DFT results

formula; space group; case; theory; remark; result; measured
Tl2MnBr2Cl4; #139; -; r2SCANh; -; largest on-site spin moment 3.176 μB; -
FeInO4; #109; -; OFR2; -; largest on-site spin moment 2.173 μB; -
YTiTa2O8; #82; -; HSE06; -; largest on-site spin moment 0.908 μB; -
copper metavanadate (CuV2O6); #2; ε_biax = -2.4% in the (001) plane; HSE06; -; "largest on-site spin moment 0.768 μB; total energy per atom referenced to zero strain 5.482 meV atom⁻¹; mean in-plane stress σ_∥ (positive = tensile) -2.693 GPa"; unstrained CuV2O6 (triclinic, P-1): ordered moment 0.7 μB (for Cu, 0 K, powder neutron diffraction with NMR extrapolation)
molybdenum triiodide (MoI3); #59; Te substituting for I (site 2 of 4), sublattice concentration 1/24; RS-DDH; doubtful: the cell may not be fully relaxed; largest on-site spin moment 2.295 μB; -
Co2Ir3Al4; Pmmm; spins up-up-down; v2-sregTM; -; largest on-site spin moment 2.011 μB; -
NiS2O7; #2; -; r2SCAN; -; largest on-site spin moment 1.743 μB; -
LiFeAl2O6; #12; -; N12; not the ground state; largest on-site spin moment 2.245 μB; -
CrNi6P; #123; -; r2SCAN; -; largest on-site spin moment 2.977 μB; -
BaCrF6; #166; magnetic moments reversed on every other (10-11) plane; PBEsol; -; "largest on-site spin moment 1.895 μB; energy relative to the FM-initialized state 11.95 meV per Cr atom"; -
MnZnF4; #2; -; PBEsol+U; not the ground state; largest on-site spin moment 4.690 μB; -
BaSrCrTaO6; #216; at 2 GPa; HSE12; not the ground state; largest on-site spin moment 2.587 μB; -
SrMnF5; #15; -; r2SCAN; not the ground state; largest on-site spin moment 3.409 μB; -
KNaPuCl6; #8; ε_biax = +3% in the (001) plane; HSE06; -; largest on-site spin moment 4.246 μB; -
K2NiF4-type Ba2ZrO4; -; Cs substituting for Ba, sublattice concentration 1/10; BEEF-vdW; -; largest on-site spin moment 0.140 μB; -
SrCuO6I; #149; -; optB88-vdW+U; -; largest on-site spin moment 0.901 μB; -
SrMnTeO6; P312; (11-20) surface, 5.1 Å film; HSE12; -; largest on-site spin moment 2.518 μB; -
FeC2N2S2; #2; -; HSE06; -; largest on-site spin moment 1.816 μB; FeC2N2S2 (C2/m): ordered moment 4.95 μB (for Fe, 10 K, neutron powder diffraction)
FeCuAl; #129; up-up-down-down magnetic structure; WC; -; largest on-site spin moment 1.664 μB; -
hafnium germanate (HfGeO4); #88; Ru substituting for Hf, doped with 12.5% ruthenium; PBEsol; doubtful: differences from other cells or methods may come from unequal k-meshes, smearings or other settings; largest on-site spin moment 1.251 μB; -
ScCoC; P42/mmc; spins alternating (110) planes; r2SCAN+SOC; doubtful; largest on-site spin moment 1.267 μB; -
C4H12Br4CuN2; C2/c; -; r2SCAN+D4; -; largest on-site spin moment 0.499 μB; -
Nb3MnSe6; #182; -; HISS; -; largest on-site spin moment 4.387 μB; -
ScCrO4 (110); #141; thickness t = 7.2 Å; HSE06; -; largest on-site spin moment 1.602 μB; -
CrRuIrGa; R3m; +1% uniaxial strain along [1-100]; HSEsol; doubtful: the result may have an error that comes from the set-up or the analysis; largest on-site spin moment 2.655 μB; -
BaMoV2O8; #164; -; AM05; -; largest on-site spin moment 0.951 μB; -
PrTeCl (100); #129; thickness t = 4.4 Å; PBEsol+SOC; -; "largest on-site spin moment 1.957 μB; maximum magnitude of the site-projected orbital moment 1.644 μB"; -
CeAu2Cd; #225; -; LDA; -; largest on-site spin moment 0.000 μB; -
Sr3CoO6; #12; -; HSE06; -; largest on-site spin moment 2.106 μB; -
rhombohedral lanthanum cobalt manganite (11-20); -; thickness t = 10.9 Å; r2SCAN; -; largest on-site spin moment 2.752 μB; -
PbVO3; P21/m; -; B1WC; -; largest on-site spin moment 1.006 μB; -
Mn6ZnSnN2; P4/mmm; +3% uniaxial strain along [100]; HSE06; -; largest on-site spin moment 3.929 μB; -